At the r2SCAN level, Ca5LaIn3 in P6_3/mcm, hexagonal shows a plasma energy ħω_p of 1.93 eV, a Fermi-surface rms average of vF of 2.16 ×10⁵ m/s, a ρ0λ product of 32.8 ×10⁻¹⁶ Ω m², a ħω_p,min of 1.66 eV, a Drude plasma energy (maximum over directions) of 2.38 eV and an electrical resistivity times electron mean free path (ρ·λ) for transport along the best axis of 20.8 ×10⁻¹⁶ Ω m².
According to MS2, GaBr2I in P6_3/mmc, hexagonal (remark: doubtful: it includes the strain energy of another functional's geometry) has a ΔEf of -0.34 eV per atom.
According to r2SCAN+rVV10, the interface between Cr(110) and Nb-terminated NbB2(0001) has a film–substrate separation of 2.37 Å.
According to r2SCAN, RuSi15C16 in I-43m has a volume of 10.5 A^3/atom.
At the r2SCAN+rVV10 shifted to the HSE06 gap level, lead monoxide (PbO) in Aem2, orthorhombic shows a direct absorption edge (α = 1 μm⁻¹) of 2.81 eV, a calculated excess of the optical onset over the energy gap of 0.25 eV, a direct absorption edge (α = 10 μm⁻¹) of 3.14 eV, a direct contribution to the absorption coefficient at 589 nm of 0.00 per μm and an ideal solar cell efficiency for a 0.5 μm thick absorber with direct absorption only of 6.2 %.
At the TPSS level, cubic CsPbBr3 in Pm-3m shows a calculated smallest direct gap of 1.844 eV.
According to PET-OMat-S (machine-learned potential), MnCo4Al5 in P4/mmm has a ΔEf of -0.54 eV per atom.
At the HSE06 with spin–orbit coupling level, Hg2SnSiP4 in I-4, tetragonal shows an intrinsic σ/τ along the a axis at 900 K of 0.0043 ×10¹⁸ per Ω m s and an undoped conductivity σ along lattice vector c divided by scattering time τ at 900 K of 0.0042 ×10¹⁸ per Ω m s.
According to r2SCAN, trigonal zirconium tungstate has a volume of 16.0 A^3/atom. As measured, ZrW2O8 (P213) has a volume of 17.44 Å³/atom (diffraction).
At the r2SCAN with spin–orbit coupling level, TiV3Ru4 in Pmmm, orthorhombic shows a spin-only magnetisation of 0.26 T.
According to r2SCAN and r2SCAN+rVV10, Mg4CdSe5 in P3m1, trigonal (remark: signs depend on the cell's orientation) has a linear electrooptic coefficient r22 (electronic only) of 0.52 pm/V, a linear electrooptic coefficient r13 (electronic only) of -0.52 pm/V, a linear electrooptic coefficient r51 (electronic only) of -0.51 pm/V and a linear electrooptic coefficient r33 (electronic only) of 0.74 pm/V.
According to r2SCAN+rVV10, an YPO4(100)/TiS2(0001) junction has a work per unit area to separate the interface into two free surfaces of 0.37 J m⁻², a minimum distance across the interface d_min of 2.89 Å and an interface dipole (ID) of 0.15 eV.
At the PBEsol level, hexagonal-diamond germanium (-2% uniaxial strain along [1-100]) (remark: without LO-TO splitting) shows a highest-frequency Γ mode without LO–TO splitting of 293 cm^-1. Measurements on unstrained Ge (4-layer polytype, P63/mmc) find a highest zone-centre phonon of 299 cm⁻¹ (powder, Raman).
According to r2SCAN with spin–orbit coupling, valence-band holes in CaCd2P2 in P-3m1, trigonal has a peak τ-scaled power factor σS²/τ at room temperature of 11 ×10¹⁰ W/(m K² s), a peak τ-scaled power factor σS²/τ at 600 K of 30 ×10¹⁰ W/(m K² s) and a peak τ-scaled power factor σS²/τ at 900 K of 52 ×10¹⁰ W/(m K² s).
According to HSE06+D3, In2SiPo in I-42d, tetragonal has a volume of 31.7 A^3/atom.
According to r2SCAN+D3(BJ)-ATM, the (001) surface of Sc3Zn4Al2 in C2/m, monoclinic (14.5 Å film) has a workfunction of 3.79 eV.